Computed values

According to r2SCAN+rVV10, tetradymite (Bi14Te13S8) (space group R-3) has a bulk modulus of 30 GPa.
According to r2SCAN, Ta<sub>2</sub>MoIr (space group No. 225) has a bulk modulus of 271 GPa.
According to PET-OMat-S (machine-learned potential), ScPdNS (space group P4/mmm) has a bulk modulus of 145 GPa.
At the PET-OMAD-S (machine-learned potential) level, MgCdHgSe<sub>3</sub> (space group No. 115) shows a bulk modulus of 48 GPa.
According to r2SCAN+rVV10, TeSe<sub>2</sub> (space group No. 12) has a bulk modulus of 22 GPa.
In experiments on TiS2 (P-3m1), the bulk modulus is 45.9 GPa (by x-ray diffraction under pressure). According to GFN1-xTB (tight binding), 1T-TiS2 (space group P-3m1) (remark: doubtful: it relaxed to a cell whose proportions differ from the given one's by over 8%) has a bulk modulus of 47 GPa.
At the r2SCAN level, ScHfFeCoSi<sub>2</sub> (space group No. 31) shows a bulk modulus of 139 GPa.
At the r2SCAN+U+rVV10 level, NiMn5O12 (space group C2/m) shows a bulk modulus of 80 GPa.
According to r2SCAN+rVV10, KTh<sub>2</sub>O<sub>2</sub> (space group No. 139) has a bulk modulus of 24 GPa.
At the r2SCAN level, Fe3Ni5 (space group Cmmm) shows a bulk modulus of 202 GPa.
At the MACE-MPA-0 (machine-learned potential) level, RuPdGaAl (space group F-43m) shows a bulk modulus of 193 GPa.
When NbIr (P4/mmm) is measured, the bulk modulus is 301 GPa (CuAu type). At the r2SCAN level, NbIr (space group P4/mmm) shows a bulk modulus of 277 GPa.
Experimentally, SiO2 (amorphous, fused silica) has a bulk modulus of 38 GPa. According to r2SCAN, SiO2 (space group C2/m) has a bulk modulus of 38 GPa.
At the HSE06 level, RbTlSe (space group No. 160) shows a bulk modulus of 13 GPa.
At the PET-OMat-S (machine-learned potential) level, Nb<sub>2</sub>Ru<sub>7</sub>Co (space group No. 156) shows a bulk modulus of 240 GPa.
At the r2SCAN level, Zn<sub>2</sub>PdF<sub>8</sub> (space group No. 12) shows a bulk modulus of 81 GPa.